Q: What does r²SCAN give for PdV in P2/m?
A: The density is 9.419 g/cm³, the mean distance to the nearest neighbour is 2.665 Å, the lattice constant a is 2.667 Å, the lattice constant b is 2.665 Å, the lattice constant c is 3.904 Å and the β of the conventional cell is 90.02 °.

Task: estimate the r²SCAN result for MgNb2Si in P-1.
Answer: density 5.56 g/cm³, energy above competing phases 70 meV/atom, cohesive energy 5.23 eV/atom and states at Fermi level 0.54 per eV per atom

Task: estimate the r2SCAN+rVV10 result for non-crystalline Ta2O5-Y2O3-HfO2 (molar ratio 59.1:14.8:26.1) (remark: a learned potential made the glass).
Answer: density 7.607 g/cm³, Young's modulus 104.519 GPa, mean coordination of the cations 5.978, mean bond length 2.054 Å and formation energy -3.264 eV/atom

Q: What does r2SCAN+rVV10 give for 1T-VS2 in P-3m1?
A: The density is 3.62 g/cm³.

Q: What does r²SCAN give for Sr6ScRu2O12 in C2/m?
A: The density is 5.42 g/cm³.

Q: What does r²SCAN give for alpha-quartz GeO2 in P3_121?
A: The density is 4.25 g/cm³, the energy above competing phases is 58 meV/atom and the cohesive energy is 4.95 eV/atom.
In the lab, it shows a density of 4.228 g/cm³ (hexagonal, α-quartz type) and a cohesive energy of 4.9094 eV per atom (hexagonal, 0 K).

Task: estimate the r²SCAN result for Ta3V in Pm (spin-unpolarized).
Answer: density 14.38 g/cm³, cohesive energy 7.16 eV/atom and states at Fermi level 0.777 per eV per atom

Task: estimate the HSE result for AlLiO8W2 in P-3m1.
Answer: density 5.644 g/cm³, mean distance to the nearest neighbour 1.821 Å, lattice constant a 5.590 Å, lattice constant c 5.757 Å and mean distance from the Li site to its 20 nearest neighbours 2.996 Å

Task: estimate the r²SCAN result for Li2RhGa in F-43m.
Answer: density 5.902 g/cm³, mean distance to the nearest neighbour 2.573 Å, lattice constant a 5.943 Å and mean distance from the Rh site to its 8 nearest neighbours 2.573 Å
As measured, it has a = 6.032 Å.

Q: What does r²SCAN give for AlAsO3 in Pnma?
A: The density is 5.06 g/cm³, the energy above competing phases is 248 meV/atom and the cohesive energy is 5.03 eV/atom.

Q: What does r²SCAN give for Pt2CuGa in I4/mmm?
A: The density is 15.60 g/cm³, the mean distance to the nearest neighbour is 2.652 Å, the lattice constant a is 4.000 Å, the lattice constant c is 6.963 Å and the mean distance from the Ga site to its 12 nearest neighbours is 2.711 Å.

Q: What does r²SCAN give for LaMg4Al2 in P42/mnm?
A: The density is 2.91 g/cm³, the energy above competing phases is 66 meV/atom, the cohesive energy is 2.73 eV/atom and the states at Fermi level is 0.59 per eV per atom.

Q: What does r2SCAN+rVV10 give for non-crystalline Te40Ge35S25 (remark: a learned potential made the glass)?
A: The density is 4.595 g/cm³, the Young's modulus is 24.1 GPa, the mean coordination is 2.70, the mean bond length is 2.497 Å and the formation energy is -0.0694 eV/atom.

Q: What does HSE give for HgMg2Te5Zn2 in R3m?
A: The density is 5.262 g/cm³, the mean distance to the nearest neighbour is 2.730 Å, the lattice constant a is 4.487 Å, the lattice constant c is 55.27 Å and the mean distance from the Te site to its 4 nearest neighbours is 2.754 Å.

Q: What does r²SCAN give for Ge2NiTh in Cmcm?
A: The density is 9.71 g/cm³, the energy above competing phases is -42 meV/atom, the cohesive energy is 5.34 eV/atom and the states at Fermi level is 0.31 per eV per atom.

Task: estimate the r²SCAN result for CsPdPtGe2 in I-4m2.
Answer: density 7.44 g/cm³, energy above competing phases 22 meV/atom, cohesive energy 4.09 eV/atom and states at Fermi level 0.46 per eV per atom

Q: What does r²SCAN give for NaLaNiCuAs2 in P3m1 (1 + 1 superlattice)?
A: The density is 5.901 g/cm³, the mean distance to the nearest neighbour is 2.621 Å, the lattice constant a is 4.103 Å, the lattice constant c is 8.377 Å, the mean distance from Na to its 12 nearest neighbours is 3.157 Å and the mean distance from La to its 12 nearest neighbours is 3.167 Å.

Q: What does r²SCAN give for O3Ru2 in R-3c?
A: The density is 7.94 g/cm³, the cohesive energy is 5.15 eV/atom and the states at Fermi level is 0.415 per eV per atom.

Task: estimate the r²SCAN result for AgMg2Pd in Fm-3m.
Answer: density 6.50 g/cm³, energy above competing phases 7 meV/atom, cohesive energy 3.06 eV/atom and states at Fermi level 0.32 per eV per atom

Q: What does r2SCAN+rVV10 give for non-crystalline In2O3-doped SnO2 (13.6 mol% In2O3) (remark: a learned potential made the glass)?
A: The density is 6.739 g/cm³, the Young's modulus is 127.615 GPa, the mean coordination of the cations is 5.887, the mean bond length is 2.091 Å and the formation energy is -1.756 eV/atom.

Task: estimate the r²SCAN result for Hf2Mo2C3 in C2/m.
Answer: density 10.91 g/cm³, energy above competing phases 43 meV/atom, cohesive energy 7.32 eV/atom and states at Fermi level 0.39 per eV per atom

Task: estimate the r²SCAN result for La4N10W3 in I4/mmm.
Answer: density 9.06 g/cm³

Task: estimate the r²SCAN result for Ca4InRh in C2/c (remark: elastically unstable).
Answer: density 3.52 g/cm³

Q: What does r²SCAN give for amorphous Co56Fe30Hf14 (remark: a learned potential made the glass)?
A: The density is 9.836 g/cm³, the mean coordination is 12.615, the mean bond length is 2.620 Å and the formation energy is -0.026 eV/atom.